* AlMo(BO3)2 [#148]: r²SCAN+U shear modulus μ 117.2 GPa, E 296 GPa
* w-BAs: DFT-r2SCAN bulk elastic modulus 141 GPa [observed: BAs (zinc blende, F-43m): bulk modulus 148 GPa]
* GaAl3As4 [I-42m]: DFT-PBEsol volume 22.9 Å3/atom
* Ta3NbIrPt3 [#25], non-spin-polarized: DFT-PBE bulk elastic modulus 246 GPa
* NaLi2FeF6 [#146]: r²SCAN+U volume 10.9 Å3/atom
* Na5In2S2 [#63]: r²SCAN+rVV10 mass density 3.18 g/cc, energy relative to competing phases 36 meV per atom, crystal binding energy relative to isolated atoms 2.79 eV/atom, DOS at EF 0.09 per eV per atom
* monoclinic Na3FeF6: r²SCAN+U mass density 3.21 g/cc, energy relative to competing phases -31 meV per atom
* NaScSe2 [Fd-3m]: DD-r²SCANH with spin-orbit coupling DD-r²SCANH Eg(min. direct) − Eg(fundamental) 0.00 eV